{"formula": "C12H10O2PbS2", "sg": "No. 14", "xc": "r2SCAN+rVV10", "field gradient Vzz (S) [×10²¹ V/m²]": 16.5, "field gradient's asymmetry (S)": 0.18, "quadrupole coupling size (S) [MHz]": 27.7, "highest NQR line (S) [MHz]": 13.9}
{"formula": "RuAl2", "sg": "Fddd", "case": "Na substituting for Al, 3.12% Na", "xc": "r²SCAN", "lattice constant a [Å]": 4.703, "lattice constant b [Å]": 7.981, "lattice constant c [Å]": 8.855, "mean distance from the doped site to its 10 nearest neighbours [Å]": 2.708, "change in volume per atom [%]": 0.755}
{"formula": "Al4GeO8", "sg": "No. 216", "xc": "r²SCAN", "formation energy [eV/atom]": -2.7}
{"formula": "PSb2Ti4", "sg": "No. 55", "case": "Mössbauer signal from 121Sb nuclei", "xc": "r²SCAN", "isomer shift against InSb (Sb) [mm/s]": 1.47, "quadrupole coupling (Sb) [mm/s]": -3.79, "field gradient Vzz (Sb) [×10²¹ V/m²]": 8.64, "field gradient's asymmetry (Sb)": 0.91}
{"formula": "GeSi7Ti4", "sg": "No. 2", "xc": "r²SCAN", "magnetic moment [μB/atom]": 0.0}
{"formula": "Na2Al2As3", "sg": "P21/c", "case": "-1.2% biaxial strain in the (010) plane", "xc": "HSE06", "longest distance from Al to its first shell of neighbours [Å]": 2.568, "strain normal to the (010) plane [%]": 0.582}
{"formula": "tellurobismuthite (bismuth telluride)", "experiment": "bulk modulus 28.1 GPa (powder, equation-of-state fit below 3.2 GPa)", "xc": "r2SCAN+rVV10", "bulk modulus [GPa]": 30}
{"formula": "Y3Si", "sg": "R-3m", "xc": "revTPSS", "density of states within about 0.2 eV of the Fermi level [states/eV per atom]": 1.762, "mean Fermi velocity [10⁵ m/s]": 2.026}